DFT results

r2SCAN gives C₂OZr₃ (space group C2/m, #12) a shear modulus of elasticity of 152 GPa, a tensile modulus of 371 GPa, a ν of 0.22, a ρ of 6.79 g/cm3, a modulus of hydrostatic compression of 220 GPa and a universal elastic anisotropy index of 0.05. r²SCAN+rVV10 gives Y4SiTeSe2 (space group P2/m) a shear modulus of elasticity of 46.1 GPa, a tensile modulus of 115 GPa, a ν of 0.24, a ρ of 5.45 g/cm3, a modulus of hydrostatic compression of 74.3 GPa and a universal elastic anisotropy index of 0.94. r²SCAN+rVV10 predicts that C₈H₂Mn₂O₆ (space group R3̄, #148) has a shear modulus of elasticity of 5.6 GPa, a tensile modulus of 15.5 GPa, a ν of 0.39, a ρ of 1.09 g/cm3, a modulus of hydrostatic compression of 22.1 GPa and a universal elastic anisotropy index of 17. r²SCAN+rVV10 predicts that AsP₃ (space group Cm, #8) has a shear modulus of elasticity of 22.7 GPa, a tensile modulus of 55.9 GPa, a ν of 0.23, a ρ of 3.37 g/cm3, a modulus of hydrostatic compression of 26.0 GPa and a universal elastic anisotropy index of 6.5. r²SCAN+rVV10 predicts that C₂V₃ (space group Cmcm, #63) has a shear modulus of elasticity of 177 GPa and a tensile modulus of 442 GPa. Experimentally, KNbO3 (Pm-3m) has a density of 4.634 g/cm³ (cubic perovskite, calculated from crystal structure). Experimentally, KNbO3 (perovskite, Amm2) has a bulk modulus of 138 GPa. r2SCAN gives KNbO3 (space group Pm-3m) a shear modulus of elasticity of 125 GPa, a tensile modulus of 310 GPa, a ν of 0.24, a ρ of 4.68 g/cm3, a modulus of hydrostatic compression of 195 GPa and a universal elastic anisotropy index of 0.34. r2SCAN predicts that Zr3Ru3SiP2 (space group P-62m) has a shear modulus of elasticity of 110 GPa, a tensile modulus of 282 GPa, a ν of 0.28, a ρ of 7.99 g/cm3, a modulus of hydrostatic compression of 218 GPa and a universal elastic anisotropy index of 0.10. r²SCAN+rVV10 gives CuKS₄Sc₂ (space group R3m, #160) a shear modulus of elasticity of 38 GPa and a tensile modulus of 97 GPa. r2SCAN gives YPtZn2Al (space group Imm2) a shear modulus of elasticity of 31.5 GPa, a tensile modulus of 85.6 GPa, a ν of 0.36, a ρ of 8.08 g/cm3, a modulus of hydrostatic compression of 101 GPa and a universal elastic anisotropy index of 1.4. r2SCAN gives Hf2PdN (space group Cmcm) a shear modulus of elasticity of 72.9 GPa, a tensile modulus of 195 GPa, a ν of 0.34, a ρ of 13.3 g/cm3, a modulus of hydrostatic compression of 199 GPa and a universal elastic anisotropy index of 0.40. r2SCAN predicts that B₂Ba₂ClO₆Y (space group P2₁/m, #11) has a shear modulus of elasticity of 32.3 GPa, a tensile modulus of 84.7 GPa, a ν of 0.31, a ρ of 4.47 g/cm3, a modulus of hydrostatic compression of 70.9 GPa and a universal elastic anisotropy index of 1.8. r²SCAN+rVV10 gives NbPS (space group Immm, #71) a shear modulus of elasticity of 85 GPa and a tensile modulus of 216 GPa. r2SCAN predicts that Na₂S₄O₆·2H₂O (space group C2, #5) has a shear modulus of elasticity of 9.8 GPa, a tensile modulus of 25.2 GPa, a ν of 0.28, a ρ of 2.12 g/cm3, a modulus of hydrostatic compression of 16.3 GPa and a universal elastic anisotropy index of 1.6. r2SCAN predicts that Al₂Pt₇Sr₃ (space group R3̄m, #166) has a shear modulus of elasticity of 55.8 GPa, a tensile modulus of 146 GPa, a ν of 0.31, a ρ of 12.1 g/cm3, a modulus of hydrostatic compression of 126 GPa and a universal elastic anisotropy index of 0.21. r2SCAN gives Mg2RhAl3 (space group P63/mmc) a shear modulus of elasticity of 54.5 GPa, a tensile modulus of 138 GPa, a ν of 0.27, a ρ of 3.86 g/cm3, a modulus of hydrostatic compression of 98.9 GPa and a universal elastic anisotropy index of 0.04. Measurements on Ir2P (Fm-3m) find a density of 16.163 g/cm³ (x-ray) and a bulk modulus of 306 GPa (cubic anti-fluorite (CaF2-type), 300 K, synchrotron powder XRD in diamond anvil cell). r2SCAN gives antifluorite diiridium phosphide a shear modulus of elasticity of 103 GPa, a tensile modulus of 278 GPa, a ν of 0.35, a ρ of 16.2 g/cm3, a modulus of hydrostatic compression of 303 GPa and a universal elastic anisotropy index of 3.7. r2SCAN gives SrCu6Ge2 (space group P4/mmm) a shear modulus of elasticity of 47.0 GPa, a tensile modulus of 121 GPa, a ν of 0.28, a ρ of 7.36 g/cm3, a modulus of hydrostatic compression of 93.3 GPa and a universal elastic anisotropy index of 1.5. r2SCAN predicts that Ca₃Ga₃Zn₂ (space group Cmcm, #63) has a shear modulus of elasticity of 32.6 GPa, a tensile modulus of 80.5 GPa, a ν of 0.24, a ρ of 4.33 g/cm3, a modulus of hydrostatic compression of 50.6 GPa and a universal elastic anisotropy index of 0.14. r2SCAN predicts that CoNb₄S₈ (space group P6₃/mmc, #194) has a shear modulus of elasticity of 57.9 GPa, a tensile modulus of 139 GPa, a ν of 0.20, a ρ of 4.91 g/cm3, a modulus of hydrostatic compression of 71.6 GPa and a universal elastic anisotropy index of 0.61. r²SCAN+rVV10 gives Bi₂Ge₂Zr₅ (space group Cmce, #64) a shear modulus of elasticity of 33 GPa and a tensile modulus of 90 GPa. r2SCAN predicts that cubic F₆GaKRb₂ has a shear modulus of elasticity of 19.2 GPa, a tensile modulus of 50.1 GPa, a ν of 0.31, a ρ of 3.85 g/cm3, a modulus of hydrostatic compression of 43.4 GPa and a universal elastic anisotropy index of 1.8. r²SCAN+U gives BMn₃O₅ (space group P2/m, #10) a shear modulus of elasticity of 51.4 GPa, a tensile modulus of 140 GPa, a ν of 0.36, a ρ of 4.57 g/cm3, a modulus of hydrostatic compression of 162 GPa and a universal elastic anisotropy index of 1.9. r2SCAN gives La₅Rh (space group C2/m, #12) a shear modulus of elasticity of 14.1 GPa, a tensile modulus of 35.7 GPa, a ν of 0.27, a ρ of 6.56 g/cm3, a modulus of hydrostatic compression of 24.4 GPa and a universal elastic anisotropy index of 1.5. r²SCAN+rVV10 gives AuBaSbSe₃ (space group P2₁/m, #11) a shear modulus of elasticity of 19.8 GPa, a tensile modulus of 50.9 GPa, a ν of 0.29, a ρ of 6.97 g/cm3, a modulus of hydrostatic compression of 37.0 GPa and a universal elastic anisotropy index of 2.0. r2SCAN predicts that MnPtRh₂ (space group P4/mmm, #123) has a shear modulus of elasticity of 114 GPa, a tensile modulus of 291 GPa, a ν of 0.28, a ρ of 13.4 g/cm3, a modulus of hydrostatic compression of 222 GPa and a universal elastic anisotropy index of 0.58. r2SCAN gives Li₄O₆PbPd (space group C2, #5) a shear modulus of elasticity of 43.6 GPa, a tensile modulus of 113 GPa, a ν of 0.29, a ρ of 6.03 g/cm3, a modulus of hydrostatic compression of 87.9 GPa and a universal elastic anisotropy index of 2.1. r²SCAN+U predicts that MnO₃Zr (space group R3̄, #148) has a shear modulus of elasticity of 56.1 GPa, a tensile modulus of 150 GPa, a ν of 0.34, a ρ of 5.23 g/cm3, a modulus of hydrostatic compression of 151 GPa and a universal elastic anisotropy index of 0.59. r2SCAN gives Al₁₂Nb (space group Im3̄, #204) a shear modulus of elasticity of 27 GPa and a tensile modulus of 74 GPa. r2SCAN predicts that Pb(N3)Br (space group Pnma) has a shear modulus of elasticity of 15.8 GPa, a tensile modulus of 39.8 GPa, a ν of 0.26, a ρ of 5.73 g/cm3, a modulus of hydrostatic compression of 26.6 GPa and a universal elastic anisotropy index of 1.3. When V3Si (Pm-3n) is measured, the Young's modulus is 213 GPa (ultrasonic). r2SCAN predicts that cubic trivanadium silicide has a shear modulus of elasticity of 87 GPa and a tensile modulus of 228 GPa. r2SCAN predicts that BaMgSi₂Zn (space group I4̄m2, #119) has a shear modulus of elasticity of 45.2 GPa, a tensile modulus of 108 GPa, a ν of 0.19, a ρ of 4.27 g/cm3, a modulus of hydrostatic compression of 58.9 GPa and a universal elastic anisotropy index of 0.13. r2SCAN predicts that Cs4OI2 (space group I4/mmm) has a shear modulus of elasticity of 4 GPa and a tensile modulus of 11 GPa.